Computed values

When C15H12Br2O [No. 9] is calculated with r2SCAN+rVV10, the gap slope with pressure is -67.3 meV/GPa, the calculated gap slope with log volume is 0.76 eV, the calculated least direct gap slope with log volume is 0.55 eV and the hydrostatic bulk modulus is 11.3 GPa.
When Ce2O3 [No. 206] is calculated with r2SCAN+U, the gap slope with pressure is -31.9 meV/GPa, the calculated gap slope with log volume is 3.89 eV, the calculated least direct gap slope with log volume is 3.85 eV, the log moment slope with log volume is 0.06 and the hydrostatic bulk modulus is 122 GPa. Experiment gives Ce2O3 (P-3m1) a bulk modulus of 111 GPa (powder, high-pressure X-ray diffraction).
We ran r2SCAN+rVV10 on SrCa5Se6 [No. 12] and found that its gap slope with pressure is -44.9 meV/GPa, its calculated gap slope with log volume is 2.35 eV, its calculated least direct gap slope with log volume is 1.24 eV and its hydrostatic bulk modulus is 52.4 GPa.
We ran r²SCAN on CaBi2O4 [No. 43] and found that its gap slope with pressure is -38.2 meV/GPa, its calculated gap slope with log volume is 3.14 eV, its calculated least direct gap slope with log volume is 2.37 eV and its hydrostatic bulk modulus is 82.3 GPa.
When C18H6Mg3O12 [R-3] is calculated with r2SCAN+rVV10, the gap slope with pressure is -31.9 meV/GPa, the calculated gap slope with log volume is 2.03 eV, the calculated least direct gap slope with log volume is 2.11 eV and the hydrostatic bulk modulus is 63.7 GPa.
When CoFeTa4O12 [No. 65] is calculated with r2SCAN+U, the gap slope with pressure is -14.9 meV/GPa, the calculated gap slope with log volume is 3.07 eV, the log moment slope with log volume is 0.07 and the hydrostatic bulk modulus is 205 GPa.
We ran r²SCAN on InAsO4·H2O [No. 2] and found that its gap slope with pressure is 31.8 meV/GPa, its calculated gap slope with log volume is -1.54 eV, its calculated least direct gap slope with log volume is -1.37 eV and its hydrostatic bulk modulus is 48.6 GPa.
When CsHBrCl [No. 46] is calculated with r2SCAN+rVV10, the gap slope with pressure is 199 meV/GPa, the calculated gap slope with log volume is -2.68 eV, the calculated least direct gap slope with log volume is -2.68 eV and the hydrostatic bulk modulus is 13.5 GPa.
When C17H12Cl2N2O2Pb [No. 2] is calculated with r2SCAN+rVV10, the gap slope with pressure is -31.1 meV/GPa, the calculated gap slope with log volume is 0.42 eV, the calculated least direct gap slope with log volume is 0.25 eV and the hydrostatic bulk modulus is 13.4 GPa.
We ran r²SCAN on KBeAs [No. 187] and found that its gap slope with pressure is -11.1 meV/GPa, its calculated gap slope with log volume is 0.45 eV, its calculated least direct gap slope with log volume is -3.28 eV and its hydrostatic bulk modulus is 40.5 GPa.
We ran r2SCAN+U on Rb2CoF4 [No. 139] and found that its gap slope with pressure is -11.8 meV/GPa, its calculated gap slope with log volume is 0.56 eV, its calculated least direct gap slope with log volume is 0.50 eV, its log moment slope with log volume is 0.03 and its hydrostatic bulk modulus is 47.2 GPa.
When MgNiFe4O8 [No. 12] is calculated with r2SCAN+U, the gap slope with pressure is -9.6 meV/GPa, the calculated gap slope with log volume is 1.84 eV, the log moment slope with log volume is 0.14 and the hydrostatic bulk modulus is 191 GPa.